Calculated properties

InGaAlP₃ (P3m1); GFN1-xTB (tight binding); average volume per atom: 23.2 A^3/atom
NbSe₂ (P6₃/mmc), two-dimensional crystal, 2-layer; optB88-vdW; cleavage energy E_cl: 0.47 J/m2
monoclinic InSe, two-dimensional crystal, 3-layer; PBE+D3(BJ); cleavage energy E_cl: 0.54 J/m2
CsRu₂B₂ (I4/mmm); DFT-r2SCAN (remark: the magnetic order is undecided); magnetic moment: 0.11 μ_B/atom
rock-salt YN (Fm-3m); DFT-HSE06; computed lowest direct bandgap: 1.54 eV; ρ: 5.87 g/cm^3; energy relative to the most stable decomposition products: -1806 meV atom⁻¹; vs experiment: smallest direct gap 1.45 eV (powder, optical absorption edge), density 5.89 g/cm³ (X-ray density)
Ca₂LaPb (P4/mmm); DFT-r2SCAN; average volume per atom: 33.3 A^3/atom
ScInN₂ (R3m), 5 GPa; vdW-DF-cx; effective mass of electrons: 0.21 m_0
Ca₄CdO₅ (I4/m); DFT-r2SCAN; average volume per atom: 13.6 A^3/atom
Ti₂Ni₂Sn (P4/mbm); DFT-r2SCAN; ρ: 7.48 g/cm^3; energy relative to the most stable decomposition products: 43 meV atom⁻¹; energy of cohesion: 4.85 eV per atom; electronic density of states at the Fermi level N(E_F): 0.54 per eV per atom
Mn2GeSe4 (P-42m); DFT-r2SCAN; highest magnetic moment on any atom: 4.21 Bohr magnetons; magnetisation μ_0M: 0.00 T; E(lowest non-FM order) − E(FM): -91 meV per magnetic atom
BiTeI (P6₃mc); r2SCAN+D3; ρ: 6.60 g/cm^3; energy relative to the most stable decomposition products: -30 meV atom⁻¹; vs experiment: BiTeI (P3m1): density 6.91 g/cm³ (experimental density)
TlSrIO₆ (P-6c2); an optimally tuned hybrid (PBE-based, with a spin-orbit correction); computed energy difference ΔE_g between the smallest direct and fundamental band gaps using the optimally tuned (OT) hybrid: 0.10 eV
NaCl-type SrS; PW91; computed bandgap energy: 2.43 eV; vs experiment: band gap 4.1 eV (298 K)
CsNi₄Ga₂Se₂ (P4/mmm), (001) facet, spin-unpolarized; DFT-PBE; E_surf: 0.21 J/m2
Ca₂NI (P6₃/mmc); DFT-r2SCAN; average volume per atom: 22.8 A^3/atom
Nowotny–Juza LiZnP; PET-OMAD-S (machine-learned potential) (remark: without LO-TO splitting); maximum zone-center phonon frequency (no LO-TO splitting): 375 cm-1; vs experiment: highest zone-centre phonon 363 cm⁻¹ (Raman scattering)